First-principles data

Q: What does Eliashberg theory (on r2SCAN's linear response, with PBEsol's spin-orbit correction) give for fcc iridium?
A: The linear specific heat coefficient γ_el (r2SCAN, incl. any SOC correction) is 2.93 mJ/(mol K²), the T_c (anisotropic Eliashberg, r2SCAN, any SOC correction included) is 0.7 K, the λ_ep is 0.431, the T_c from the isotropic Eliashberg equations using r2SCAN with any SOC correction applied is 0.6 K, the clean-limit London penetration depth (r2SCAN, with any spin-orbit correction) is 23 nm and the r2SCAN superconducting coherence length in the clean limit, including any spin-orbit correction is 1302 nm.
When Ir (Fm-3m) is measured, the Sommerfeld coefficient is 3.19 mJ/(mol K²) (A1) and the electron–phonon coupling constant is 0.33 (by McMillan's formula, from Tc and Debye temperature, assuming mu* = 0.13).

Q: What does Eliashberg theory (on r2SCAN's linear response, with PBEsol's spin-orbit correction) give for AuSi3Sr [I4mm, No. 107]?
A: The linear specific heat coefficient γ_el (r2SCAN, incl. any SOC correction) is 4.27 mJ/(mol K²), the T_c (anisotropic Eliashberg, r2SCAN, any SOC correction included) is 1.3 K, the λ_ep is 0.49, the superconducting critical temperature T_c from the isotropic Eliashberg equations is 1.2 K, the clean-limit London penetration depth (r2SCAN, with any spin-orbit correction) is 49 nm and the r2SCAN superconducting coherence length in the clean limit, including any spin-orbit correction is 659 nm.
As measured, it has a Sommerfeld coefficient of 6 mJ/(mol K²) (BaNiSn3 type, polycrystal, specific heat) and a superconducting temperature of 1.6 K (BaNiSn3 type, polycrystal, zero magnetic field, electrical resistivity).

Task: estimate the Eliashberg theory (on r2SCAN's linear response, with PBEsol's spin-orbit correction) result for B20 PtAl [P213].
Answer: linear specific heat coefficient γ_el (r2SCAN, incl. any SOC correction) 0.83 mJ/(mol K²), T_c (anisotropic Eliashberg, r2SCAN, any SOC correction included) 0.0 K, λ_ep 0.16, superconducting critical temperature T_c from the isotropic Eliashberg equations 0.0 K, λ_ep⟨(ħω)²⟩ in r²SCAN, including any correction for spin–orbit coupling 81 meV² and logarithmic moment ω_log of the Eliashberg spectral function at the r2SCAN level, after any spin-orbit correction 15.4 meV
In the lab, it shows a Sommerfeld coefficient of 0.86 mJ/(mol K²) (roughly, at low temperatures, from the heat capacity, on a single crystal).

Task: estimate the r2SCAN with the coupling to phonons result for delta′-niobium nitride [P63/mmc, No. 194].
Answer: linear specific heat coefficient γ_el (r2SCAN, incl. any SOC correction) 0.96 mJ/(mol K²)
Measurements on NbN (phase not stated) find a Sommerfeld coefficient of 2.6 mJ/(mol K²) (low-temperature specific heat).